{"formula": "CO2", "sg": "R-3c", "case": "at 1 GPa", "xc": "rVV10", "volume [Å³/atom]": 12.9, "expt.": "CO2 (Pa-3) at ambient pressure: volume = 14.82 Å³/atom (150 K, diffraction)"}
{"formula": "orthorhombic rubidium lithium indium phosphide Rb2LiInP2", "sg": "Ibam", "xc": "r²SCAN+rVV10", "volume [Å³/atom]": 26.6}
{"formula": "CdAsS2Br", "sg": "C2/m", "xc": "MACE-MPA-0 (machine-learned potential)", "volume [Å³/atom]": 25.4}
{"formula": "AgCuCdPbSe4", "sg": "I-4", "xc": "DFT-r2SCAN", "volume [Å³/atom]": 27.0}
{"formula": "tetragonal LaCe(AsO4)2", "sg": "I-4m2", "xc": "r²SCAN+U", "volume [Å³/atom]": 14.8}
{"formula": "PdPtTe2", "sg": "P-6m2", "case": "2 + 2 superlattice", "xc": "DFT-r2SCAN", "volume [Å³/atom]": 21.8}
{"formula": "monoclinic CaPbCdO2Br2", "sg": "Cm", "xc": "DFT-HSE06", "volume [Å³/atom]": 22.4}
{"formula": "monoclinic Ru2SbAs3", "sg": "Pm", "xc": "DFT-r2SCAN", "volume [Å³/atom]": 18.0}
{"formula": "NiCo2AsO6", "sg": "R3", "xc": "r²SCAN+U", "volume [Å³/atom]": 9.5}
{"formula": "trigonal Ga6P2AsSb3", "sg": "P3m1", "case": "-1% equibiaxial strain in (0001)", "xc": "DFT-HSE06", "volume [Å³/atom]": 24.5}
{"formula": "monoclinic C4H10N4O2", "sg": "C2/c", "xc": "r²SCAN+rVV10", "volume [Å³/atom]": 8.3, "expt.": "volume = 9.58 Å³/atom (296 K, diffraction)"}
{"formula": "monoclinic platinum selenide Pt5Se4", "sg": "P21/c", "xc": "HSE06+D3", "volume [Å³/atom]": 17.8, "expt.": "volume = 18.35 Å³/atom (diffraction)"}